ZnMgK$_2$STe$_2$ in #8 by PET-OMAD-S (machine-learned potential) -> average volume per atom 30.1 Å³/atom
NaCuHfSe2S in Cmcm by r²SCAN -> average volume per atom 20.8 Å³/atom
SnPb$_4$Se$_3$Te$_2$ in #107 by r²SCAN -> average volume per atom 31.5 Å³/atom
SnPd$_6$Ti$_3$ in #2 by r²SCAN -> average volume per atom 15.7 Å³/atom
Zn$_4$Pd$_3$ in #71 by r²SCAN -> average volume per atom 13.9 Å³/atom
NbCa$_2$Na$_3$S$_6$ in #12 by r²SCAN -> average volume per atom 21.7 Å³/atom
Cs$_5$HBr$_3$F in #8 by optPBE-vdW -> average volume per atom 41.1 Å³/atom
TiHf$_3$C$_2$N$_2$ in #187 by vdW-DF-cx -> average volume per atom 11.4 Å³/atom
Ru$_2$Nd$_5$O$_{12}$ in #12 by r²SCAN -> average volume per atom 14.5 Å³/atom
MgCdZn2S4 in Amm2 by LDA -> average volume per atom 22.1 Å³/atom
Eu(SeO3)Cl in Pnma by r²SCAN -> average volume per atom 19.4 Å³/atom
C16H8F3NS3 in P-1 by r2SCAN+rVV10 -> average volume per atom 11.3 Å³/atom
AlSbSiB3N3Te in P3 by r2SCAN+rVV10 -> average volume per atom 18.9 Å³/atom
B2 RuSc in #221 by r²SCAN -> average volume per atom 16.4 Å³/atom [measured: volume = 16.43 Å³/atom (diffraction)]
Y6ZnS5 in P4/nmm, no spin by r²SCAN -> average volume per atom 21.8 Å³/atom
Cu$_2$BaGeS$_3$Se in #1, ε$_{biax}$ = -2% in the (100) plane by r2SCAN+D3(BJ) -> average volume per atom 22.1 Å³/atom
La2Pd4Zn5 in Fmmm by r²SCAN -> average volume per atom 18.9 Å³/atom
GaZnAg in #12 by r²SCAN -> average volume per atom 17.2 Å³/atom
GeSc$_2$Te$_4$ in #166, ε$_{biax}$ = +1% in the (0001) plane by LDA -> average volume per atom 27.9 Å³/atom
C$_{16}$H$_{15}$ in #2 by r2SCAN+rVV10 -> average volume per atom 8.6 Å³/atom
Hg$_2$Cd$_2$SeTe$_3$ in #156, 4:4 superlattice by SevenNet-l3i5+D3(BJ) (machine-learned potential) -> average volume per atom 33.6 Å³/atom
InZnAsTe in #160 by LDA -> average volume per atom 27.9 Å³/atom
Al$_3$Sc in #166 by GGA-PBEsol -> average volume per atom 16.9 Å³/atom
La2Cu2AlGa5 in Amm2, -2.4% uniaxial strain along [001] by r²SCAN -> average volume per atom 19.1 Å³/atom